DFT results

ZnTi(BO3)2 (R-3)
functional: r2SCAN+rVV10
remark: without LO-TO splitting
highest optical phonon frequency at Γ: 1221 cm^-1

BeZn2Se3 (I-4m2)
functional: DFT (PBEsol)
remark: without LO-TO splitting
highest optical phonon frequency at Γ: 509 cm^-1
lab value: BeZn2Se3 (alloy, F-43m): highest zone-centre phonon = 466 cm⁻¹ (Raman backscattering)